When rubidium iron fluoride (Rb2FeF5) in No. 123 is calculated with HSE06, the volume is 20 Å³ per atom. When Rb2FeF5 (Pnma) is measured, the volume is 16.48 Å³/atom (diffraction).
We ran SevenNet-0 (machine-learned potential) on Cu2InBTe4 in I-4 and found that its volume is 26 Å³ per atom.
We ran PET-MAD-S 1.6 (machine-learned potential) on Zn3Sb2 in C2/m (+1.2% biaxial strain in the (010) plane) and found that its volume is 26 Å³ per atom.
We ran r2SCAN on ordered ScAs0.5P0.5 in No. 166 and found that its volume is 20 Å³ per atom.
When Ca6Ge2NS in No. 14 is calculated with r2SCAN+rVV10, the volume is 25 Å³ per atom.
When neodymium iridium silicide (NdIrSi3) in No. 107 is calculated with r2SCAN, the volume is 18 Å³ per atom.
When Cs3Ti2ON3 in No. 62 is calculated with r2SCAN, the volume is 23 Å³ per atom.
When CuAu-ordered In0.5Ga0.5Sb is calculated with r2SCAN, the volume is 32 Å³ per atom.
We ran r2SCAN on LaYSi in I4/mmm and found that its volume is 28 Å³ per atom.
We ran r2SCAN on yttrium platinum oxide (Y8Pt8O27) in No. 5 and found that its volume is 12 Å³ per atom.
We ran r2SCAN on the Sc-Cu-Zn compound Sc3Cu2Zn9 in No. 71 and found that its volume is 16 Å³ per atom.
When silver phosphide (Ag3P11) in No. 8 is calculated with r2SCAN, the volume is 20 Å³ per atom. In experiments on it, the volume is 20.31 Å³/atom (diffraction).
We ran r2SCAN on calcium platinum arsenide (CaPt5As2) in No. 71 and found that its volume is 18 Å³ per atom.
When the Hf-Pd-Al compound Hf3Pd2Al4 in No. 12 is calculated with r2SCAN, the volume is 17 Å³ per atom.
We ran r2SCAN on Hg2SiGeSe2 in No. 7 (remark: doubtful: it relaxed to a cell whose proportions differ from the given one's by over 8%) and found that its volume is 27 Å³ per atom.
We ran r2SCAN on ordered Ba0.25Ca0.75O in No. 65 (at 3 GPa) and found that its volume is 15 Å³ per atom.
When double perovskite lanthanum zinc titanate is calculated with HSE06, the volume is 12 Å³ per atom. Experimentally, it has a volume of 12.33 Å³/atom (diffraction).
We ran PET-OMat-S (machine-learned potential) on ordered Cs0.5Li0.5I in No. 71 and found that its volume is 44 Å³ per atom.
When C12H4Cl8CrN2 in No. 15 is calculated with r2SCAN+rVV10, the volume is 16 Å³ per atom.
We ran r2SCAN on Tl2Fe2USe4 in C2/m and found that its volume is 26 Å³ per atom.
When NaLiZnPbSe4 in No. 7 is calculated with PBEsol, the volume is 27 Å³ per atom.
We ran r2SCAN+rVV10 on C9H10ClN3O5Ru in P-1 and found that its volume is 11 Å³ per atom.
When the Cu-Au-Zn compound Cu5AuZn4 in No. 123 is calculated with r2SCAN, the volume is 13 Å³ per atom.
We ran r2SCAN on yttrium platinum gold germanide (Y2Pt3AuGe4) in No. 115 and found that its volume is 19 Å³ per atom.